Ge3Si2C (P3m1) by PET-OMat-S (machine-learned potential) => C44 49.56 GPa, ν (Hill average) 0.237, calculated Vickers hardness (empirical relation) 7.884 GPa, longitudinal wave speed c$_L$ in a polycrystal 5.964 km s⁻¹, polycrystalline transverse sound velocity 3.502 km s⁻¹, Debye temperature from elastic constants 436.2 K
Mg$_{10}$Mn$_9$FeGe$_{10}$O$_{40}$ (R$\bar{3}$m, no. 166) by r2SCAN+U => heat of formation -2.31 eV/atom
GeTe (P4/m, no. 83) by MS2 => average volume per atom 31.2 Å3/atom [measured: GeTe (Fm-3m): volume 27.27 Å³/atom (diffraction)]
SrZn$_{11}$Ga (C2/m, no. 12) by r2SCAN => C$_{abs}$/V of a small sphere in water (400–700 nm) 7.4 μm²/μm³, C$_{abs}$/V of a small sphere in water (700–1350 nm) 2.3 μm²/μm³
CaMgIn$_2$ (Fm$\bar{3}$m, no. 225) by SOGGA11 => lowest optical phonon frequency at Γ (imaginary shown as negative) 65.01 cm⁻¹
half-Heusler MgNiBi (F$\bar{4}$3m, no. 216) by r2SCAN => C$_{abs}$/V of a small sphere in water (400–700 nm) 12 μm²/μm³, C$_{abs}$/V of a small sphere in water (700–1350 nm) 12 μm²/μm³
SrMgCoF$_6$ (P$\bar{3}$1c, no. 163), (10$\bar{1}$2) facet, terminated by 2 F over 2 F and MgCo, from the bulk band edges by HSE06 => valence band maximum below the vacuum level 7.18 eV
Rb$_2$MnBr$_6$ (Fm$\bar{3}$m, no. 225) by r2SCAN+U+rVV10 => maximum spin moment within an atomic sphere 3.56 Bohr magnetons
non-crystalline Si$_{36.36}$N$_{18.18}$O$_{45.45}$ (at.%), As substitutional on Si (As$_{Si}$), mean over sites by HSE06 (remark: this method failed its lab check in oxides; a learned potential made the glass; HSE06 spreads holes too much in silica) => charge-state transition level (+/0) referenced to the VBM 2.43 eV, charge-state transition level (+/0) under the CBM 3.02 eV, charge-state transition level (0/-) referenced to the VBM 1.75 eV, charge-state transition level (0/-) under the CBM 3.70 eV, charge-state transition level (+/-) referenced to the VBM 2.09 eV, charge-state transition level (+/-) under the CBM 3.36 eV
Ba$_2$Bi$_2$O$_5$ (Ima2, no. 46) by PBEsol => heat of formation -1.94 eV/atom
TlUSe$_3$ (C2/m, no. 12) by r2SCAN+rVV10 => Se 4p PDOS per atom integrated over occupied states 4.3, centroid of the occupied Se 4p PDOS (E$_{VBM}$ = 0) -2.18 eV
Ti5VC3N3 (Pm) by OFR2 => DOS within ~0.4 eV of E$_F$ 0.386 states/eV per atom
monolayer ZrSe2 on Rh(110) by r2SCAN+rVV10 (remark: the sheet didn't stay whole) => unrelaxed work of separation W$_{sep}$ 2.02 J m-2, monolayer–substrate separation 2.00 Å, contact work function 4.54 eV, sheet-induced vacuum level shift 0.492 eV
SrYAuSi$_3$ (Fmmm, no. 69) by r2SCAN => average imaginary part of the interband relative permittivity (800–2500 nm) 15
Cu$_2$Ga$_3$ (C2/c, no. 15) by r2SCAN => V$_{zz}$ at the Cu nucleus 1.30 ×10²¹ V/m², copper electric field gradient (EFG) asymmetry parameter 0.28, Cu quadrupolar coupling constant C$_Q$ (absolute value) 6.90 MHz, highest Cu NQR frequency 3.49 MHz
Gd$_4$InAl$_3$Ta$_2$O$_{16}$ (P2$_1$, no. 4) by HSE06 => computed smallest valence-to-conduction band separation at the same k-point 2.45 eV